First-principles data

Compound & Symmetry & Case & Functional & Remark & Result & experiment \\
\hline
rhombohedral copper mercury oxide (Cu2HgO3) & R-3m, no. 166 & - & mBEEF & - & N(E) within ~0.2 eV of EF 0.664 states/eV per atom & - \\
monoclinic Fe-Pd-Ni compound Fe2Pd3Ni3 & Pm, no. 6 & (001) in-plane biaxial strain of +0.75% & LAK & - & N(E) within ~0.2 eV of EF 0.661 states/eV per atom; electron spin polarization in an energy window around EF -62.26 %; largest atomic spin magnetic moment 3.097 μB & - \\
Ba2IrCoCd4 & Amm2 & - & MS1 & - & N(E) within ~0.2 eV of EF 0.483 states/eV per atom; electron spin polarization in an energy window around EF -0.16 %; largest atomic spin magnetic moment 1.744 μB & - \\
TaTiW2 & Fm-3m & - & HSE06 hybrid DFT & - & N(E) within ~0.2 eV of EF 0.923 states/eV per atom; avg. Fermi velocity vF 6.834 10⁵ m/s & - \\
hexagonal Cr-W-Pt compound CrWPt6 & P-6m2, no. 187 & - & r2SCAN meta-GGA & doubtful: two programs disagree under PBEsol & N(E) within ~0.2 eV of EF 0.940 states/eV per atom & - \\
cubic Mg-Sr compound MgSr & Pm-3m, no. 221 & - & BLYP & - & N(E) within ~0.2 eV of EF 0.832 states/eV per atom; avg. Fermi velocity vF 4.835 10⁵ m/s; polycrystalline shear modulus in the Voigt-Reuss-Hill approximation 12.58 GPa; modulus of elasticity (Hill average) 31.01 GPa; single-crystal elastic constant C11 31.35 GPa; single-crystal elastic constant C12 13.30 GPa & - \\
tetragonal gallium scandium indium nitride (GaScIn2N4) & I-4m2, no. 119 & - & vdW-DF3-opt1 & - & N(E) within ~0.2 eV of EF 0.051 states/eV per atom & - \\
tetragonal Hf-Ti-Zn compound HfTi2Zn & P4/mmm, no. 123 & - & rev-vdW-DF2 & - & N(E) within ~0.2 eV of EF 1.167 states/eV per atom; avg. Fermi velocity vF 2.425 10⁵ m/s & - \\
trigonal Ti3ZrC2S2 & P3m1, no. 156 & - & r2SCAN-L & - & N(E) within ~0.2 eV of EF 0.274 states/eV per atom & - \\
orthorhombic uranium iron selenide (UFeSe3) & Cmcm, no. 63 & - & PBEsol+SOC & doubtful & N(E) within ~0.2 eV of EF 1.754 states/eV per atom; largest atomic spin magnetic moment 1.604 μB; maximum absolute m_orb over all atomic sites 2.304 μB & - \\
orthorhombic Au-Cd-Pb compound Au6CdPb & Pmm2, no. 25 & - & r2SCAN meta-GGA & - & N(E) within ~0.2 eV of EF 0.343 states/eV per atom & - \\
hexagonal tantalum phosphide (TaP) & P-62m, no. 189 & - & DFT (PBEsol) & - & N(E) within ~0.2 eV of EF 0.398 states/eV per atom & - \\
BaEr2NiO5 & Immm & - & PBEsol+SOC & - & N(E) within ~0.2 eV of EF 1.025 states/eV per atom; largest atomic spin magnetic moment 2.631 μB; maximum absolute m_orb over all atomic sites 3.980 μB & ordered moment 7.9 μB (for Er, 4 K, neutron powder diffraction) \\
orthorhombic Hf-Nb-Mo compound HfNb2Mo3 & Cmmm, no. 65 & - & r2SCAN+D3(BJ)+SOC & - & N(E) within ~0.2 eV of EF 0.851 states/eV per atom & - \\
monoclinic tin molybdenum selenide (SnMoSe4) & Cm, no. 8 & - & SCAN+rVV10 & - & N(E) within ~0.2 eV of EF 0.421 states/eV per atom & - \\
rhombohedral La-Ag-In-Ga compound La4Ag2InGa & R-3m, no. 166 & - & HSE06 hybrid DFT & - & N(E) within ~0.2 eV of EF 0.632 states/eV per atom & - \\
tetragonal Yb-Au compound YbAu2 & I4/mmm, no. 139 & - & r2SCAN meta-GGA & doubtful & N(E) within ~0.2 eV of EF 4.045 states/eV per atom; avg. Fermi velocity vF 0.663 10⁵ m/s & - \\
tetragonal V-W compound VW2 & I4/mmm, no. 139 & - & optB88-vdW & - & N(E) within ~0.2 eV of EF 0.457 states/eV per atom; avg. Fermi velocity vF 6.860 10⁵ m/s & - \\
orthorhombic Ta-Ru-Ir-Al compound TaRuIrAl & Pmmm, no. 47 & - & HSE06 hybrid DFT & - & N(E) within ~0.2 eV of EF 0.344 states/eV per atom; avg. Fermi velocity vF 5.991 10⁵ m/s & - \\
Ti3Ru & Pm-3n & - & r2SCAN meta-GGA & - & N(E) within ~0.2 eV of EF 1.346 states/eV per atom & - \\
tetragonal Ti-Ir-Ga compound TiIr2Ga & I4/mmm, no. 139 & under uniaxial strain of -1% in the [001] direction & DFT (PBEsol) & - & N(E) within ~0.2 eV of EF 0.249 states/eV per atom; avg. Fermi velocity vF 7.293 10⁵ m/s; ΔE vs. the undeformed cell 1.042 meV atom⁻¹; tension-positive uniaxial stress -2.439 GPa & - \\
tetragonal zirconium telluride (Zr3Te2) & I4/mmm, no. 139 & - & r2SCAN+rVV10 & - & N(E) within ~0.2 eV of EF 0.436 states/eV per atom & - \\
orthorhombic Os-Fe-Ga-Sn compound Os2Fe4GaSn & Amm2, no. 38 & (010) in-plane biaxial strain of -2.4% & DFT (PBEsol) & - & N(E) within ~0.2 eV of EF 0.954 states/eV per atom; electron spin polarization in an energy window around EF -25.50 %; largest atomic spin magnetic moment 2.112 μB; ΔE vs. the undeformed cell 15.47 meV atom⁻¹; average in-plane stress (σxx + σyy)/2 (tensile > 0) -7.468 GPa & - \\
cubic La-Ni-Cu compound La2NiCu & Fm-3m, no. 225 & - & OFR2 & - & N(E) within ~0.2 eV of EF 0.920 states/eV per atom; avg. Fermi velocity vF 3.630 10⁵ m/s & - \\
orthorhombic Sr-Al-Sn compound Sr4Al5Sn & Amm2, no. 38 & - & DFT (PBEsol) & - & N(E) within ~0.2 eV of EF 0.565 states/eV per atom & - \\
NbP & R3m & - & HSE06 hybrid DFT & - & N(E) within ~0.2 eV of EF 0.478 states/eV per atom; avg. Fermi velocity vF 4.508 10⁵ m/s & - \\
Cr6IrRh & Pm-3 & -1% biaxial strain in the (001) plane & v2-sregTM & - & N(E) within ~0.2 eV of EF 1.501 states/eV per atom & - \\
cubic La-Y-In-Cd compound LaYInCd & F-43m, no. 216 & - & rev-vdW-DF2 & - & N(E) within ~0.2 eV of EF 0.917 states/eV per atom; avg. Fermi velocity vF 2.569 10⁵ m/s; polycrystalline shear modulus in the Voigt-Reuss-Hill approximation 24.80 GPa; modulus of elasticity (Hill average) 64.60 GPa; single-crystal elastic constant C11 70.88 GPa; single-crystal elastic constant C12 46.37 GPa & - \\
trigonal niobium carbide (Nb2C) & P-3m1, no. 164 & under uniaxial strain of -2.4% in the [0001] direction & WC & - & N(E) within ~0.2 eV of EF 0.521 states/eV per atom; avg. Fermi velocity vF 3.110 10⁵ m/s & - \\
LaAl & Pm-3m & - & DFT (PBEsol) & - & N(E) within ~0.2 eV of EF 0.441 states/eV per atom; avg. Fermi velocity vF 4.106 10⁵ m/s; polycrystalline shear modulus in the Voigt-Reuss-Hill approximation 32.60 GPa; modulus of elasticity (Hill average) 81.64 GPa; single-crystal elastic constant C11 75.29 GPa; single-crystal elastic constant C12 44.74 GPa & - \\
trigonal Sc-Zn-Ga compound Sc3Zn2Ga & P-3m1, no. 164 & (0001) in-plane biaxial strain of -1.6% & v2-sregTM & - & N(E) within ~0.2 eV of EF 0.730 states/eV per atom & - \\
hexagonal Ti-Ir-Zn compound Ti3Ir2Zn3 & P-62m, no. 189 & - & mTASK & - & N(E) within ~0.2 eV of EF 0.512 states/eV per atom & - \\